Simulation summary

Experiment gives Sr2CuTeO6 (I4/m) a Debye temperature of 381 K (polycrystal, calorimetric, T^3 term of the heat capacity below 10 K).
Task: estimate the r2SCAN meta-GGA result for double perovskite strontium copper tellurate.
Answer: B/G 2.41, v_l 5.80 km s⁻¹, transverse speed of sound 3.00 km s⁻¹, mean sound speed 3.36 km s⁻¹, Debye temperature T_D 430 K and minimum phonon thermal conductivity 1.2 W m⁻¹ K⁻¹

Task: estimate the HSE06+BSE result for SrRhO6I [P312].
Answer: lowest dipole-allowed exciton energy 2.971 eV

Task: estimate the r2SCAN+U result for Ba3MnNb2O9 [P-3m1] (at 300 K).
Answer: third-order force as a percentage of the second-order force for classical thermal displacements 15, percentage of the inverse lifetime of heat-carrying phonons due to four-phonon collisions 10 and wave-like tunneling share of κ_L in percent 17

Task: estimate the r2SCAN+rVV10 shifted to the HSE06 gap result for C11H16O5 [No. 2].
Answer: absorption threshold for vertical transitions at α = 1 μm⁻¹ 6.83 eV, calculated absorption edge offset above E_g 1.74 eV, absorption threshold for vertical transitions at α = 10 μm⁻¹ 7.56 eV, direct absorption coefficient at 589 nm 0.00 per μm and maximum theoretical PV efficiency for a 0.5-micrometer-thick absorber (direct absorption only) 0.0 %

Task: estimate the r2SCAN meta-GGA result for Li6Pt2Cu [R-3m].
Answer: unscreened intraband plasma energy 5.78 eV, minimum unscreened plasma energy over polarizations 4.55 eV, position of the lowest plasmon resonance 7.57 eV, plasmonic figure of merit −ε′/ε″ at 633 nm 0.51 and solar absorptance at zero transmittance 38 %

Task: estimate the r2SCAN meta-GGA result for GaPdScY [No. 38].
Answer: ρλ along the worst axis 40.1 ×10⁻¹⁶ Ω m²

Q: What does r2SCAN+U give for Mn3Co5O16 [No. 8]?
A: The elastic stiffness constant C44 is 77.5 GPa, the elastic stiffness constant C55 is 83.8 GPa, the elastic stiffness constant C66 is 98.2 GPa, the elastic stiffness constant C15 is 2.8 GPa, the elastic stiffness constant C25 is -1.8 GPa and the elastic stiffness constant C35 is 6.1 GPa.

Task: estimate the DFT (PBEsol) result for Be4CsSb3 [No. 123] (remark: without LO-TO splitting).
Answer: highest optical phonon frequency at Γ 472 1/cm

Task: estimate the r2SCAN meta-GGA result for Rh5NbTi2 [No. 55].
Answer: unscreened intraband plasma energy 2.90 eV, minimum unscreened plasma energy over polarizations 2.60 eV, position of the lowest plasmon resonance 10.98 eV, solar absorptance at zero transmittance 40 %, daylight transmission at 10 nm thickness 14 % and width of the photon-energy range with hyperbolic dispersion 0.00 eV

Q: What does r2SCAN with HSE06 band edges give for Si on B's site in Ba2Ho(BO3)2Cl [P21/m] (site 2e at 0.62 0.25 0.27, in the growth that favours it most)?
A: The defect formation energy at mid-gap is 0.84 eV.

Q: What does HSE06+D3 give for HfPt2S2Se4 [P3m1] (at 0.5 GPa)?
A: The unit-cell edge length a is 3.658 Å, the c-axis lattice parameter is 16.61 Å, the density is 8.187 g/cm^3, the average nearest-neighbor distance is 2.495 Å, the shortest bond length from S to its first coordination sphere is 2.413 Å and the distance from sulfur to the furthest atom in its first coordination sphere is 2.525 Å.

Q: What does DFT (PBEsol) give for the (001) surface of TaPd5Te [P4/mmm]?
A: The surface energy is 0.12 J m⁻².

Task: estimate the HSE06 hybrid DFT result for ZnCuF6 [No. 148].
Answer: calculated energy gap for one spin direction 3.50 eV

Task: estimate the r2SCAN meta-GGA result for Au14CuMn [No. 38].
Answer: DOS at the Fermi level (SOC included) 0.31 per eV per atom

Q: What does r2SCAN+U give for CrMgF5 [No. 15] (remark: without LO-TO splitting)?
A: The highest optical phonon frequency at Γ is 663 1/cm.

Task: estimate the DFT (PBEsol) result for BaSrZn2SiAl [No. 156].
Answer: Hill-averaged shear modulus G_H 21.54 GPa, E_Hill 55.56 GPa, c11 77.06 GPa, c12 40.68 GPa, c13 27.52 GPa and c33 58.37 GPa